DFT results

Pd2Ta (Immm) by r2SCAN+rVV10 -> cell volume per atom 15.4 Å^3/atom [expt.: volume = 15.36 Å³/atom (diffraction)]
MgPd5Te (101) (P4/mmm), terminated by half a layer of Pd over Pd and Pd by DFT (r2SCAN) -> out-of-plane displacement of outer palladium atoms (positive away from the slab centre) -0.25 Å
O11P2W2 (Pnma), Li_i defect by DD-RSH-CAM (remark: further charges may be stable) -> charge-state transition level (+/0) referenced to the VBM 4.29 eV, charge-state transition level (+/0) under the CBM 1.45 eV
InNiZr (P-62m) by DFT (r2SCAN) -> formation energy per atom -0.48 eV per atom
ordered Mg0.6Hg0.4O (I4/mmm) by PET-OMAD-S (machine-learned potential) -> cell volume per atom 11.7 Å^3/atom
Cd4OS3 (010) (Pmn21), terminated by Cd over S, from the bulk band edges by DFT (r2SCAN) -> VBM depth below vacuum 6.08 eV
Cu7In6LaO14 (R-3) by hybrid DFT (HSE06) -> cell volume per atom 14.3 Å^3/atom
AlAu/a-HfO2 by r2SCAN with HSE06 band edges (remark: a learned potential made the glass; doubtful) -> barrier height Φ_Bp 4.284 eV
EuN3O9 (P21/c) by r2SCAN+rVV10 -> in-plane hole effective mass m*_h,∥ 4.2 m₀, hole DOS effective mass 9.9 m₀, hole effective density of states (Nv) at 300 K 7.8e+20 per cm³, energy separation to the next valence band of the same spin 0.00 eV, ΔE to VB top of opposite spin 0.32 eV
MnCo2Al (Fm-3m), +1.6% biaxial strain in the (001) plane by hybrid DFT (HSE06) -> calculated energy band gap 0.00 eV
MnSSe4Zn4 (Imm2) by DFT (r2SCAN) -> average Bader volume of Zn 14.4 Å³, average Bader volume of Mn 14.7 Å³, average Bader volume of Se 31.1 Å³, average Bader volume of S 28.2 Å³
MgCdTe2 (P3m1), holes by r2SCAN + spin-orbit coupling -> Seebeck coefficient at 300 K and a carrier concentration of 1e+18 cm⁻³ 436 uV/K, Seebeck coefficient at 300 K and a carrier concentration of 1e+19 cm⁻³ 249 uV/K, Seebeck coefficient at 300 K and a carrier concentration of 1e+20 cm⁻³ 120 uV/K, Seebeck coefficient at 300 K and a carrier concentration of 1e+21 cm⁻³ 33 uV/K